Calculated properties

DFT-r2SCAN predicts that MnNiAl (P4/mmm) has a maximum magnetic moment on an individual atom of 3.76 μ_B, a μ_0M_s of 0.00 T, a modulus of the electron spin polarization P(E$_{F}$) of 0.0 % and a min(E$_{non}$-FM) − E$_{FM}$ of -4.9 meV per magnetic atom.
DFT-r2SCAN predicts that Fe$_{3}$Zr$_{2}$Si (#194) has a maximum magnetic moment on an individual atom of 2.23 μ_B, a μ_0M_s of 0.59 T, a modulus of the electron spin polarization P(E$_{F}$) of 31 % and a min(E$_{non}$-FM) − E$_{FM}$ of 5 meV per magnetic atom.
r²SCAN+U+rVV10 predicts that vanadium(III) bromide (VBr$_{3}$) (#15) has a maximum magnetic moment on an individual atom of 1.79 μ_B, a μ_0M_s of 0.00 T and a min(E$_{non}$-FM) − E$_{FM}$ of -37 meV per magnetic atom.
r²SCAN+U gives Mn$_{4}$LiO$_{8}$ (#8) a maximum magnetic moment on an individual atom of 3.33 μ_B, a μ_0M_s of 0.43 T and a min(E$_{non}$-FM) − E$_{FM}$ of -7 meV per magnetic atom.
r²SCAN+U predicts that manganese dioxide (MnO$_{2}$) (#84) has a maximum magnetic moment on an individual atom of 2.70 μ_B, a μ_0M_s of 0.00 T and a min(E$_{non}$-FM) − E$_{FM}$ of -13 meV per magnetic atom. Experiment gives MnO2 (P42/mnm) an ordered moment of 2.34 μB (for Mn).
DFT-PBEsol gives VMnKO$_{4}$ (#150) a maximum magnetic moment on an individual atom of 3.55 μ_B, a μ_0M_s of 0.00 T and a min(E$_{non}$-FM) − E$_{FM}$ of -42 meV per magnetic atom.
r²SCAN+U predicts that MnMg$_{2}$O$_{3}$ (#164) has a maximum magnetic moment on an individual atom of 4.25 μ_B, a μ_0M_s of 0.00 T and a min(E$_{non}$-FM) − E$_{FM}$ of -46.4 meV per magnetic atom.
DFT-r2SCAN predicts that EuBa$_{3}$O$_{3}$Cl$_{3}$ (#146) (remark: the magnetic order is undecided) has a maximum magnetic moment on an individual atom of 5.92 μ_B, a μ_0M_s of 0.27 T and a min(E$_{non}$-FM) − E$_{FM}$ of 0.0 meV per magnetic atom.
r²SCANh gives manganese monochloride (MnCl) (#166) a maximum magnetic moment on an individual atom of 4.34 μ_B, a μ_0M_s of 0.00 T and a min(E$_{non}$-FM) − E$_{FM}$ of -324 meV per magnetic atom.
DFT-r2SCAN predicts that rhombohedral perovskite lanthanum manganite has a maximum magnetic moment on an individual atom of 3.39 μ_B, a μ_0M_s of 0.78 T, a modulus of the electron spin polarization P(E$_{F}$) of 100 % and a min(E$_{non}$-FM) − E$_{FM}$ of 57 meV per magnetic atom. As measured, LaMnO3 (Pnma) has an ordered moment of 3.87 μB (for Mn).
r²SCAN+rVV10 gives TcTaK$_{2}$N$_{4}$ (#4) a maximum magnetic moment on an individual atom of 0.58 μ_B, a μ_0M_s of 0.00 T, a modulus of the electron spin polarization P(E$_{F}$) of 0.0 % and a min(E$_{non}$-FM) − E$_{FM}$ of -55 meV per magnetic atom.
r²SCAN+U predicts that CrNaF$_{6}$ (#148) (remark: the magnetic order is undecided) has a maximum magnetic moment on an individual atom of 0.86 μ_B, a μ_0M_s of 0.11 T and a min(E$_{non}$-FM) − E$_{FM}$ of 0.0 meV per magnetic atom.
DFT-r2SCAN predicts that PtMnLa$_{2}$O$_{6}$ (#148) has a maximum magnetic moment on an individual atom of 3.84 μ_B, a μ_0M_s of 0.00 T and a min(E$_{non}$-FM) − E$_{FM}$ of -59 meV per magnetic atom.
DFT-r2SCAN predicts that OsNi$_{2}$Li$_{3}$O$_{6}$ (#12) has a maximum magnetic moment on an individual atom of 1.56 μ_B and a μ_0M_s of 0.00 T.
DFT-r2SCAN predicts that CuRb$_{7}$F$_{9}$ (#123) has a maximum magnetic moment on an individual atom of 0.76 μ_B, a μ_0M_s of 0.03 T, a modulus of the electron spin polarization P(E$_{F}$) of 100 % and a min(E$_{non}$-FM) − E$_{FM}$ of 0.0 meV per magnetic atom.
r²SCAN+U gives CoBaO$_{2}$ (#152) a maximum magnetic moment on an individual atom of 2.38 μ_B, a μ_0M_s of 0.00 T and a min(E$_{non}$-FM) − E$_{FM}$ of -74 meV per magnetic atom.
DFT-r2SCAN gives NiFe$_{3}$Sr$_{2}$As$_{4}$ (#2) a maximum magnetic moment on an individual atom of 2.84 μ_B, a μ_0M_s of 0.00 T, a modulus of the electron spin polarization P(E$_{F}$) of 0.0 % and a min(E$_{non}$-FM) − E$_{FM}$ of -163 meV per magnetic atom.
DFT-r2SCAN gives NaRuO3 (Pnma) a maximum magnetic moment on an individual atom of 1.29 μ_B, a μ_0M_s of 0.00 T and a min(E$_{non}$-FM) − E$_{FM}$ of -152 meV per magnetic atom.
DFT-r2SCAN gives MnTi3N4 (Pm-3m) a maximum magnetic moment on an individual atom of 3.35 μ_B, a μ_0M_s of 0.55 T, a modulus of the electron spin polarization P(E$_{F}$) of 7 % and a min(E$_{non}$-FM) − E$_{FM}$ of 55 meV per magnetic atom.
DFT-r2SCAN gives double perovskite OsFeSr$_{2}$O$_{6}$ a maximum magnetic moment on an individual atom of 3.82 μ_B and a μ_0M_s of 0.00 T.
r²SCAN+rVV10 gives manganese(II) metaphosphate (MnP$_{2}$O$_{6}$) (#5) a maximum magnetic moment on an individual atom of 4.04 μ_B, a μ_0M_s of 0.00 T and a min(E$_{non}$-FM) − E$_{FM}$ of -1 meV per magnetic atom.
DFT-r2SCAN gives GdTl$_{4}$Te$_{3}$ (#140) a maximum magnetic moment on an individual atom of 7.16 μ_B, a μ_0M_s of 0.34 T, a modulus of the electron spin polarization P(E$_{F}$) of 11 % and a min(E$_{non}$-FM) − E$_{FM}$ of 4 meV per magnetic atom.
DFT-PBE predicts that ThCr2Si2-type SrCo2P2 (I4/mmm) has a maximum magnetic moment on an individual atom of 0.40 μ_B, a μ_0M_s of 0.11 T, a modulus of the electron spin polarization P(E$_{F}$) of 30 % and a min(E$_{non}$-FM) − E$_{FM}$ of 1 meV per magnetic atom.
DFT-r2SCAN gives NiCr$_{3}$ (#123) a maximum magnetic moment on an individual atom of 2.77 μ_B, a μ_0M_s of 0.92 T, a modulus of the electron spin polarization P(E$_{F}$) of 69 % and a min(E$_{non}$-FM) − E$_{FM}$ of -289 meV per magnetic atom.